First-principles data

formula	space group	system	theory	remark	result	observed
ordered K$_{1.5}$Na$_{0.5}$O	P$\bar{4}$m2	-	DFT-r2SCAN	-	high-frequency dielectric constant ε$_∞$ (r2SCAN) 2.96	-
As2 Ba2 Cu1 Rh1	Pmmn	-	DFT-r2SCAN	-	crystal density 6.49 g/cm³; E$_{coh}$ per atom 4.08 eV atom⁻¹; electronic density of states at the Fermi level N(E$_F$) 0.54 per eV per atom	-
Co5 Cu1 Sn3 Zr3	P3m1	double counting: fixed, kelvin: 600	PBEsol+DMFT at 600 K with a fixed double counting	-	minimum of the magnetic-ion character at the VBM and at the CBM (DMFT, 0 if gapless or if the gap is set by a wide band) 0.0 %	-
Be2P2Se6	R-3	-	r2SCAN+rVV10	or more	electron effective mass in the heaviest direction 50 m0; largest principal effective mass of holes 50 m0	-
Mg1 Na2 Se4 Sn1	P2/m	-	r2SCAN+rVV10	-	crystal density 4.55 g/cm³; energy relative to the most stable decomposition products 3 meV atom⁻¹; E$_{coh}$ per atom 3.37 eV atom⁻¹	-
K5AuO2I2	Pbam	temperature: 300	DFT-r2SCAN	-	maximum directional lattice thermal conductivity at 300 K from the Boltzmann transport equation with r2SCAN 0.97 W/(m K); isotope-pure κ$_{ph}$ at T = 300 K, averaged over directions (BTE, r2SCAN) 0.91 W/(m K); Γ$_{4ph}$/Γ$_{total}$ of heat-carrying phonons at 300 K (r2SCAN, BTE) 11 %; cutoff MFP giving half of the total lattice thermal conductivity at 300 K by the BTE with the r2SCAN meta-GGA 11.9 nm	-
cubic BaF2	Fm-3m	-	PET-OMAD-S (machine-learned potential)	-	volume 19.5 Å³ per atom	volume 19.86 Å³/atom (diffraction)
F6 Fe1 Li1	R$\bar{3}$	-	r2SCAN+U	-	calculated smallest direct band-gap energy E$_g$,dir 2.52 eV	-
Co1 P1 Ru1	Pnma	-	DFT-r2SCAN	-	highest magnetic moment on any atom 1.78 μ_B; spontaneous magnetization 0.61 T; magnitude of the spin polarisation of the Fermi-level density of states 48 %; magnetic energy difference ΔE = E$_{other}$ − E$_{FM}$ (lowest-energy other order) 58 meV per magnetic atom	-
Hf1 Se3	P2$_1$/m	-	DFT-HSE06	-	calculated smallest direct band-gap energy E$_g$,dir 1.30 eV; bandgap calculated with spin–orbit coupling (SOC) 0.81 eV	optical gap 1.02 eV (ZrSe3 type, diffuse reflectance spectroscopy)
ordered Sr$_{0.5}$Ca$_{0.5}$Hg	Fm$\bar{3}$m	wavelength: 633, thickness: 10	DFT-PBEsol	-	CIE 1976 colour parameter b* 6; C* (CIE L*C*h) 6; solar absorptance of a flat surface 28 %; luminous transmittance in daylight (10 nm film) 43 %; width of the spectral range with hyperbolic behavior 0.00 eV; reflectance difference between polarizations at 633 nm 0 points	-
Bi1 Sb3 Sc4	Pm$\bar{3}$m	-	DFT-PBEsol	-	volume 24.9 Å³ per atom	-
K1 Li1 O6 Ta2	R3	ε_[0001] = +1%, uniaxial	DFT-PBE	-	calculated band gap 2.87 eV	-
Ag3 Au1 I4	P$\bar{4}$2m	-	r2SCAN+D4	-	minimum splitting between the top two valence bands near the VBM 0.00 eV; m$_h$* along the lightest direction 0.69 m0; largest principal effective mass of holes 0.87 m0; energy separation between the highest and second-highest valence bands at the VBM k-point 0.00 eV; electron effective mass averaged in the layer plane 0.24 m0	-
Ba3 In1 N1	C2/m	-	DFT-r2SCAN	-	crystal density 4.95 g/cm³; energy relative to the most stable decomposition products -11 meV atom⁻¹; E$_{coh}$ per atom 3.26 eV atom⁻¹; electronic density of states at the Fermi level N(E$_F$) 0.42 per eV per atom	-
Cd4 Pd5 Si1	P4/mmm	wavelength: 633, thickness: 10	DFT-PBEsol	-	lowest plasma energy ħω_p over all polarisations 5.59 eV; reflectance R at λ = 633 nm 64 %; LSPR quality factor −ε′/ε″ (λ = 633 nm) 0.79; color coordinate L* 80; a* (redness/greenness) 3; CIE 1976 colour parameter b* 11	-
Hf1 O6 Pb2 Ti1	P4mm	-	DFT-PBE	-	volume 13.8 Å³ per atom	-
B1 Na1 O2	Pnma	-	DFT-HSE06	-	calculated band gap 6.05 eV	-
2H-MoSSe	-	(0001)-plane biaxial strain: +2%	PET-MAD-S 1.6+D3(BJ) (machine-learned potential)	-	energy difference ΔE with respect to the unstrained lattice 10.04 meV atom⁻¹; average of the two in-plane principal stresses (tension taken as positive) 4.000 GPa	-
Br1 Hg1	I4/mmm	-	r2SCAN+D4	-	volume 30.7 Å³ per atom	volume 30.00 Å³/atom (diffraction)
B4 MgSe	-	-	DFT-PBEsol	-	elastic tensor component C$_{33}$ 67.70 GPa; elastic tensor component C$_{44}$ 13.69 GPa; isotropic Poisson ratio (VRH) 0.362; v$_L$ (polycrystal) 4.518 km s⁻¹; isotropic aggregate V$_S$ 2.101 km s⁻¹; Θ$_D$ (elastic) 237.3 K	-
half-Heusler ZrPdSn	-	-	DFT-r2SCAN	-	calculated smallest direct band-gap energy E$_g$,dir 1.26 eV	-
TaNbC2	R-3m	-	linear response in r2SCAN	-	electron-phonon coupling strength 0.92	-
Ca1 H3 Rh1	Pm$\bar{3}$m	-	DFT-PBEsol	-	ΔH$_f$ -0.65 eV atom⁻¹	-